Calculated properties

Crystal	Symmetry	Case	expt.	Theory	Remark	Atomic volume [Å³/atom]
rocksalt PdH	-	-	volume 8.12 Å³/atom (diffraction)	LDA	-	8.2
orthorhombic Hf-Zn-Ga compound HfZn₂Ga	F222	-	-	PBEsol	-	16.3
V3O5F	P2/m	-	-	r2SCAN+U	-	10.2
orthorhombic Pt₂MnSi (platinum manganese silicide)	Cmcm	-	-	r2SCAN	-	14.9
tetragonal Al₂Ir₂Co₂FeTi	P4̄m2	-	-	r2SCAN	-	13.1
monoclinic Mo₄Se₃Te₅	Cm	-	-	r2SCAN+rVV10	-	24.0
orthorhombic Ba-La-In compound Ba₅LaIn₆	Immm	-	-	r2SCAN	-	37.2
tetragonal RbCeSe₄ (rubidium cerium selenide)	P4/nbm	-	-	r2SCAN+rVV10	-	29.2
rhombohedral InF₃ (indium fluoride)	R3̄c	(0001) in-plane biaxial strain of -3%	unstrained InF3 (R-3c): volume 15.19 Å³/atom (diffraction)	r2SCAN	doubtful: the pseudopotential, basis or grid may have caused an error	14.0
rhombohedral PbSnO₃ (lead tin oxide)	R3̄	-	PbSnO3 (Fd-3m): volume 15.39 Å³/atom (diffraction)	PBEsol	-	16.5
rocksalt LaN	-	-	volume 18.30 Å³/atom (diffraction)	r2SCAN	-	18.7
alpha-GeTe	-	(101̄0) in-plane biaxial strain of -1.6%	unstrained GeTe (Fm-3m): volume 26.81 Å³/atom (diffraction)	PBEsol	-	26.0
β-cristobalite SiO₂	I4̄2d	(110) in-plane biaxial strain of +4.5%	unstrained SiO2 (P3221): volume 12.56 Å³/atom (298 K, diffraction)	HSE06	-	16.7
Cs6GaBi3	P21/m	-	-	r2SCAN+rVV10	-	45.5
tetragonal YInAl₂N₄ (yttrium indium aluminum nitride)	I4̄	-	-	HSE06	-	13.2
tetragonal NpOSe	P4/nmm	-	volume 17.31 Å³/atom (100 K, diffraction)	MACE-MPA-0 (machine-learned potential)	-	17.4
Sr2SnI6	C2/m	-	-	HSE06+D3(BJ)	-	41.8
orthorhombic K₅NbO₅ (potassium niobium oxide)	Pbcm	-	-	r2SCAN	-	20.3
triclinic C₈H₁₁Cl₂N₃O₄	P1̄	-	-	r2SCAN+rVV10	-	10.2
tetragonal Hg₂Zn₅Se₇ (mercury zinc selenide)	I4̄m2	-	-	PBEsol	-	24.1
tetragonal Ga₂InP₂As	I4̄m2	(001) in-plane biaxial strain of +3.6%	-	GFN1-xTB (tight binding)	-	24.3
hexagonal CrH	-	-	-	vdW-DF3-opt2	-	6.6
SrLaY2S4	P2/m	-	-	r2SCAN	-	23.5
tetragonal Pt-Au-Zn compound PtAuZn₂	P4/mmm	-	-	r2SCAN	-	14.9
Cs2SnI4	I4/mmm	-	-	r2SCAN+rVV10	-	50.8
ScTaN2	P63/mmc	-	-	PET-MAD-S 1.6 (machine-learned potential)	-	10.7
monoclinic K₃Mo₁₀O₃₀ (potassium molybdenum oxide)	C2/m	-	volume 14.08 Å³/atom (diffraction)	vdW-DF2	-	15.1
SrYNiTe3	C2/m	-	-	r2SCAN+rVV10	-	29.0
tetragonal La-Cu-In compound LaCu₂In₂	I4/mmm	-	-	r2SCAN	-	21.4
rhombohedral Ru-Cu-Al compound RuCuAl₂	R3m	-	-	OFR2	-	13.7
monoclinic Na₂Ag₃OsO₆ (sodium silver osmium oxide)	C2/m	-	-	r2SCAN	-	14.1
CsCuAsO4	C2/m	-	-	r2SCAN+U	-	17.8